DFT results

PBEsol+DMFT predicts that rhombohedral VB₃ (space group R3̄m) has an electronic specific-heat coefficient γ of 3.972 mJ/(mol K²).

r2SCAN+rVV10 predicts that orthorhombic NiBi₃ (space group Pnma) has an energy above the convex hull of 13 meV/atom, a cohesive energy of 3.13 eV/atom, a D(E_F) of 0.46 per eV per atom, an unrenormalised electronic heat capacity coefficient of 4.32 mJ/(mol K²), a ρ_calc of 10.9 g cm⁻³ and an E_form (SOC) of 0.039 eV/atom. When it is measured, the Sommerfeld coefficient is 11.08 mJ/(mol K²) (from the low-temperature heat capacity, on a polycrystal), the density is 10.9 g/cm³ (single crystal, X-ray density, X-ray diffraction) and the formation enthalpy is -0.02073 eV/atom (298.15 K, solution calorimetry in liquid Bi).